[DFT (r2SCAN)] SrZnO2 (Pnma): explicit (electron-phonon) part of the temperature derivative of the energy gap at 300 K = -0.54 meV/K, electron-phonon zero-point renormalization of the band gap (fixed lattice) = -388 meV, explicit electron-phonon contribution to the Eg shift at 300 K (zero-point plus thermal) = -473 meV
[r²SCAN+rVV10 shifted to the HSE06 gap] ZrSeS (P63mc): long-wavelength refractive index = 3.02, high-frequency dielectric constant = 9.13, index of refraction n for 589 nm light = 4.11, long-wavelength birefringence = 0.554, optical anisotropy Δn (589 nm) = 1.526, direct absorption onset at α = 1 μm⁻¹ = 2.02 eV
[r²SCAN + spin-orbit coupling] Sr2ZnSbP (P21/m), electrons (remark: The undoped crystal's own electrons and holes change the coefficient by 10 μV/K or more up to 10¹⁸ per cm³ at 600 K and up to 10¹⁹ at 900 K, and the second set's often at heavier doping and lower temperature too. Those values, of which some even have their sign reversed, hang on the gap, and on giving electrons and holes the same relaxation time. r2SCAN usually makes a gap too narrow. HSE06 gives these bands a gap of 0.97 eV): maximum power factor per unit relaxation time (PF/τ) at 300 K = 13 ×10¹⁰ W/(m K² s), maximum power factor per unit relaxation time (PF/τ) at 600 K = 28 ×10¹⁰ W/(m K² s), maximum power factor per unit relaxation time (PF/τ) at 900 K = 40 ×10¹⁰ W/(m K² s)
[DFT (r2SCAN)] MgK2B4N4H20 (I41/a, tetragonal): r2SCAN Eg w/o SOC = 5.38 eV
[PET-OMat-S (machine-learned potential)] PtNi3 (R-3m), +4.5% shear strain between [1-100] and [0001] (remark: without LO-TO splitting): highest-frequency Γ mode without LO–TO splitting = 285 cm⁻¹
[DFT (r2SCAN)] xenotime-type LuAsO4: theoretical energy band gap = 4.62 eV
[DFT-PBEsol] GaAlRh2 (P-3m1, trigonal), (3,3) superlattice: average DOS within approximately ±0.4 eV of the Fermi level = 0.407 states/eV per atom
[r²SCAN + spin-orbit coupling] GaTi3C2 (P63/mmc, hexagonal) (remark: The undoped crystal's own electrons and holes change the coefficient by 10 μV/K or more up to 10²¹ per cm³ at 300 K, up to 10²¹ at 600 K and up to 10²¹ at 900 K, and the second set's often at heavier doping and lower temperature too. Those values hang on the overlap, and on giving electrons and holes the same relaxation time. r2SCAN can close a real gap. HSE06 gives these bands no gap): intrinsic Seebeck coefficient at 300 K = 13 uV/K, intrinsic Seebeck coefficient at 600 K = 21 uV/K, intrinsic Seebeck coefficient at 900 K = 26 uV/K
[r²SCAN+D4] normal spinel Al2MgO4: isotropic shear modulus = 108 GPa, isotropic Young's modulus = 274 GPa, ν (polycrystalline) = 0.275, single-crystal elastic constant C11 = 286 GPa, single-crystal elastic constant C12 = 162 GPa, single-crystal elastic constant C13 = 162 GPa; vs expt.: shear modulus 112 GPa (ceramic, 298 K, dense, grain size 10 um), Young's modulus 238 GPa (ceramic), Poisson's ratio 0.26 (spinel, ceramic, Raytran spinel), C11 282 GPa (single crystal), C12 154 GPa (spinel, 298 K)
[DFT (r2SCAN)] BiK5O5 (C2, monoclinic): formation energy relative to the convex hull = 41 meV atom⁻¹, cohesive energy of the solid = 3.27 eV/atom, density ρ = 3.70 g/cm^3, ΔEf with SOC = -1.342 eV/atom
[DFT (r2SCAN)] AgPd6Mg2 (P42/mnm, tetragonal): magnesium electric field gradient (Vzz) = -0.27 ×10²¹ V/m², Mg quadrupolar asymmetry parameter ηQ = 0.70, absolute value of the nuclear quadrupole coupling constant of magnesium = 1.28 MHz, highest-frequency Mg NQR line = 0.357 MHz, silver electric field gradient (Vzz) = -5.04 ×10²¹ V/m², Ag quadrupolar asymmetry parameter ηQ = 0.14
[DFT (r2SCAN)] La2Se3O9 (Cc, monoclinic): cell volume per atom = 15.4 Å3/atom; vs expt.: La2Se3O9 (Pnma): volume 15.13 Å³/atom (300 K, diffraction)
[DFT (r2SCAN)] SnLa2O5 (Pbam, orthorhombic): conduction-band Fröhlich electron–phonon coupling constant = 1.58, binding energy of the electron polaron = 103 meV, polaron mass for electrons = 0.57 m_0, hole polaron coupling constant (Froehlich alpha) = 3.49, polaron binding energy Ep (holes) = 236 meV, hole polaron effective mass = 5.0 m_0
[DD-RSH-CAM] Al2CuAgSe4 (I-42m, tetragonal), N dopant on a Se site (N_Se) (remark: further charges may be stable): trap level Et − Ev (0/−1) = 1.21 eV, trap depth Ec − Et (0/−1) = 1.14 eV
[HSEsol+SOC] Sn2Ba (P63/mmc, hexagonal): average DOS within approximately ±0.4 eV of the Fermi level = 0.239 states/eV per atom
[DFT (r2SCAN)] GaNi3CoGe3 (Pm, monoclinic) (remark: the magnetic order is undecided): site magnetic moment (max.) = 0.92 μB, magnetisation μ0M = 0.00 T, abs(P(EF)) = 0.00 %, energy change from FM to the most stable non-FM ordering = -0.6 meV per magnetic atom